Computed values

Y6Zn23 (Fm-3m, no. 225) was studied in r²SCAN, where its electrons per atom (filled shells, Y 4d) equals 2.8, its band centre from the Fermi level (filled shells, Y 4d) equals -1.98 eV, its electrons per atom (filled shells, Zn 3d) equals 10 and its band centre from the Fermi level (filled shells, Zn 3d) equals -7.66 eV. Within r²SCAN, MgPd5Zn4 (P4/mmm) is found to have an interband ε2 (0.5 eV) of 49, an interband ε2 (0.75 eV) of 23, an interband ε2 (1 eV) of 18, an interband ε2 (1.25 eV) of 14, an interband ε2 (1.5 eV) of 11 and an interband ε2 (2 eV) of 9.6. Cs2MnW3O12 (R-3m, no. 166) was studied in r2SCAN+U, where its net magnetic moment equals 0.2 μB/atom. Ca2ZrSe4 (Pbam, no. 55) was studied in r2SCAN+rVV10, where its isochoric specific heat at 298 K equals 0.342 J/(g K). LiMnFeF6 (P321, no. 150) was studied in r2SCAN+U, where its electron density of states mass equals 24 m_e, its effective density of conduction states at 300 K equals 2.9e+21 per cm³, its distance to the next conduction band of its spin equals 0.00 eV, its distance to the conduction bottom of the other spin equals 3.25 eV, its hole mass equals 3.4 m_e and its hole density of states mass equals 2.9 m_e. Within r2SCAN + spin-orbit coupling, holes in the valence band of Ba2Ta2O7 (C2/m, no. 12) is found to have a highest power factor over relaxation time (300 K) of 9.9 ×10¹⁰ W/(m K² s), a highest power factor over relaxation time (600 K) of 13 ×10¹⁰ W/(m K² s) and a highest power factor over relaxation time (900 K) of 12 ×10¹⁰ W/(m K² s). the TiN(100) (Fm-3m)/Na3P(0001) (P63/mmc) interface was studied in r2SCAN+rVV10, where its shortest distance across equals 2.43 Å and its interface dipole equals 0.783 eV. Within r2SCAN+rVV10, PaAsTe (I4/mmm, no. 139) is found to have a nearest neighbours (Pa–As) of 2.88 Å and a nearest neighbours (Pa–Te) of 3.22 Å. Within r²SCAN, Sc2Co5SiB2 (P4/mbm, no. 127) is found to have a plasma frequency of 2.69 eV, a rms Fermi velocity of 3.38 ×10⁵ m/s, a resistivity times mean free path of 26.4 ×10⁻¹⁶ Ω m², a lowest plasma frequency of 2.06 eV, a highest plasma frequency of 3.64 eV and a resistivity times mean free path along best axis of 16.6 ×10⁻¹⁶ Ω m². KPtIn6 (P4/mmm, no. 123) was studied in r²SCAN, where its ratio of the second-greatest to the greatest of the three principal plasma energies equals 1, its share of sunlight that a flat surface absorbs equals 35 %, its transmittance of daylight through a film 200 nm thick equals 0.00 %, its plasmonic quality −ε1/ε2 at 555 nm equals 0.47, its reflectance at 555 nm equals 64 % and its contrast of the reflectance between polarisations at 555 nm equals 19 points. Within r²SCAN, ScRhPt6 (P4/mmm, no. 123) is found to have a volume of 15 Å³/atom. Al2BAs3 (P3m1) (-0.5% uniaxial strain along [0001]) was studied in GGA-PBEsol (remark: without LO-TO splitting), where its highest zone-center phonon frequency equals 632 cm-1. Ti12IrIn3 (P4/mmm) was studied in r²SCAN, where its states at Fermi level with spin-orbit coupling equals 0.76 per eV per atom. ScNi4B (P6/mmm, no. 191) was studied in r²SCAN, where its interband ε2 (0.5 eV) equals 76, its interband ε2 (0.75 eV) equals 70, its interband ε2 (1 eV) equals 50, its interband ε2 (1.25 eV) equals 34, its interband ε2 (1.5 eV) equals 29 and its interband ε2 (2 eV) equals 24. Y2Pd4GaSi3 (P-4m2, no. 115) was studied in r²SCAN, where its mean Bader charge (Y) equals 1.79 e, its mean Bader charge (Pd) equals -1.11 e, its mean Bader charge (Ga) equals 0.29 e and its mean Bader charge (Si) equals 0.20 e. Within DFT-LDA, FeMoO4Cl (P4/nmm) is found to have a net magnetic moment of 0.0 μB/atom. Within r²SCAN, potassium titanyl arsenate (Pna21, no. 33) (on the r2SCAN+rVV10 structure) (remark: of the electrons alone, at long wavelengths) is found to have a refractive index of 1.88 and a birefringence of 0.120. When it is measured, the size of the birefringence is 0.0863 (at 1064 nm). lanthanum tantalate (P2/c, no. 13) was studied in SOGGA, where its volume equals 13 Å³/atom. In the lab, LaTaO4 (Cmc21) shows a volume of 13.70 Å³/atom (diffraction). Tl2SrCu2F7 (I4/mmm, no. 139) was studied in HSE, where its sizes of the largest moments within atomic spheres (Cu) equals 0.43 μB. Within HSE, Ru replacing Si in hexagonal yttrium disilicide (1 in 16) is found to have a substitution energy of -2.7 eV. Within vdW-DF-cx, AuAgBr5 (C2/m, no. 12) (remark: doubtful: it relaxed to a cell whose proportions differ from the given one's by over 8%) is found to have a density of states within about 0.2 eV of the Fermi level of 0.511 states/eV per atom. Within r2SCAN+rVV10, RbSO2Br (Pmmn, no. 59) is found to have a quadrupole coupling size (S) of 29.1 MHz, a highest NQR line (S) of 15.2 MHz, a field gradient Vzz (Br) of 18.4 ×10²¹ V/m², a field gradient's asymmetry (Br) of 0.43, a quadrupole coupling size (Br) of 138 MHz and a highest NQR line (Br) of 71.0 MHz. VO2 (Pca21) was studied in r2SCAN+U, where its energy above hull equals 0.0 meV/atom and its density equals 4.69 g/cm³. In the lab, VO2 (P21/c) shows a density of 4.65 g/cm³. Within GGA-PBEsol, the (11-20) surface of HgZn4STe4 (R3m) (4.3 Å film) is found to have a surface energy of 0.2 J/m2.